{"formula": "B₂CoO₆Sn", "sg": "R-3, No. 148", "case": "double counting: following, kelvin: 600", "xc": "PBEsol+DMFT at 600 K with no U on the anions, paramagnetic", "paramagnet's gap by DMFT [eV]": 2.6, "paramagnet's largest lasting local moment along one axis by DMFT [μB]": 2.9, "largest instantaneous local moment along one axis by DMFT [μB]": 2.88}
{"formula": "NaSbF₆ (sodium antimony hexafluoride)", "sg": "Fm-3m, No. 225", "xc": "PBE", "volume [Å³ per atom]": 20, "expt.": "volume 17.13 Å³/atom (diffraction)"}